Computed values

crystal & space group & system & theory & cell volume per atom [Å³ per atom] & observed \\
\hline
cubic Ti$_{6}$AlInN$_{2}$ & Fm$\bar{3}$m & - & vdW-DF-cx & 14.1 & - \\
3R-CuGaO$_{2}$ & - & - & HSE06 & 11.0 & volume 11.32 Å³/atom (diffraction) \\
hexagonal SrRu$_{3}$Sb$_{3}$ & P6$_{3}$/m & - & r²SCAN & 23.5 & - \\
tetragonal Si$_{5}$C & I$\bar{4}$m2 & +1.5% equibiaxial strain in (001) & r²SCAN & 16.8 & - \\